Simulation summary

zinc blende GaN (No. 216)
functional: PET-OMAD-S (machine-learned potential)
direction-averaged CLTE at room temperature: 4.111 ppm/K
Grüneisen constant γ at room temperature: 0.849
C_p at room temperature: 35.92 J/(mol K)
entropy at 298.15 K: 33.52 J/(mol K)
observed: GaN (2H, P63mc): linear thermal expansion coefficient 5.6 10⁻⁶/K; GaN (P63mc): heat capacity 35.4 J/(mol K) (single crystal, 298 K, DSC), standard entropy 36.5 J/(mol K) (powder, 298 K, heat-capacity calorimetry)

rock-salt RbI (Fm-3m)
functional: DFT (r2SCAN)
direction-averaged CLTE at room temperature: 38.83 ppm/K
Grüneisen constant γ at room temperature: 1.588
C_p at room temperature: 52.28 J/(mol K)
entropy at 298.15 K: 117.20 J/(mol K)
observed: linear thermal expansion coefficient 39 10⁻⁶/K (rocksalt, 293 K), Grüneisen parameter 1.511 (rock salt, single crystal, 298 K), heat capacity 53.2 J/(mol K) (298 K), standard entropy 118 J/(mol K) (298.15 K, evaluated compilation)